Values from experiment

Researchers measured Hf9Ni11 (I4/m, 40 atoms per cell, XRD) and found that its unit cell volume is 625.9 Å³, or 15.65 Å³ per atom.
Researchers measured Co (hexagonal, P63/mmc, 2 atoms per cell) and found that its unit cell volume is 22.19 Å³, or 11.10 Å³ per atom.
Researchers measured ScPdGe (ZrNiAl type, P-62m, 9 atoms per cell) and found that its unit cell volume is 154.1 Å³, or 17.12 Å³ per atom.
Researchers measured ZnSnP2 (chalcopyrite, I-42d, 16 atoms per cell, ordered, X-ray diffraction) and found that its unit cell volume is 360.9 Å³, or 22.56 Å³ per atom.